Computed values

rhombohedral CaNi(CO₃)₂ (R3̄) | r²SCAN+U | mean phonon frequency (Ca) 212 cm-1 | mean phonon frequency (Ni) 215 cm-1 | mean phonon frequency (C) 1016 cm-1 | mean phonon frequency (O) 528 cm-1
rhombohedral cobalt zirconium hexafluoride (CoZrF₆) (R3̄), P = 3 GPa | HISS | volume 13.4 Å³ per atom; vs experimental value: CoZrF6 (Fm-3m) at ambient pressure: volume = 15.93 Å³/atom (diffraction)
rhombohedral ordered RaTe₀.₅Se₀.₅ (R3̄m) | r²SCAN+rVV10 | nearest neighbours (Ra–Se) 3.44 Å | nearest neighbours (Ra–Te) 3.57 Å
rhombohedral ordered Sr₀.₅Ca₀.₅F₂ (R3̄m), sulfur on the fluorine site (SF), 6c site (0, 0, 0.13), most favorable growth conditions for this defect | r²SCAN with HSE06 band edges (remark: further charges may be stable) | formation energy with Fermi level at valence band top (charge +3) -5.55 eV | formation energy with Fermi level at valence band top (charge +2) -3.51 eV | formation energy with Fermi level at valence band top (charge 0) 3.04 eV | formation energy with Fermi level at valence band top (charge -1) 7.89 eV
K2NiF4-type Ba2RuO4 (I4/mmm) | DFT (r2SCAN) | reflectance (450 nm) 19 % | reflectance (550 nm) 20 % | reflectance (633 nm) 16 % | reflectance (650 nm) 16 %
monoclinic Ti₂Mo (C2/m) | DFT (r2SCAN) | magnetic moment 0.00 μB per atom
In0.125Ga0.875As/In0.875Ga0.125As on InP(001) | HSE06 + spin-orbit coupling | electron barrier from the first layer into the second -0.274 eV | hole barrier from the first layer into the second 0.0273 eV | calculated first layer's gap 0.616 eV | calculated second layer's gap 0.369 eV
rhombohedral Be₃HgS₃Se (R3m) | DFT (LDA) (remark: doubtful: the gap is so narrow that the bands may be inverted) | electron effective mass 0.15 electron masses
rhombohedral BeCdZn₂O₄ (R3m) | PBEsol+U | electron effective mass 0.24 electron masses
cubic potassium hydride (KH) (Fm3̄m), copper interstitial (Cuᵢ), under the most favorable growth conditions for the defect | r²SCAN with HSE06 band edges | formation energy with Fermi level in mid gap 0.74 eV
Sr2Ag4InAl3 (P-4m2) | DFT (r2SCAN) | plasma frequency 5.20 eV | rms Fermi velocity 7.28 ×10⁵ m/s | resistivity times mean free path 13.9 ×10⁻¹⁶ Ω m² | lowest plasma frequency 3.95 eV | highest plasma frequency 5.72 eV | resistivity times mean free path along best axis 11.2 ×10⁻¹⁶ Ω m²
trigonal NbBrCl (P3m1), keeping the VBrCl lattice | r²SCAN+D3(BJ) (remark: doubtful: a missing or small moment may come from starting with too little spin, or none; without LO-TO splitting) | highest zone-center phonon 255 cm⁻¹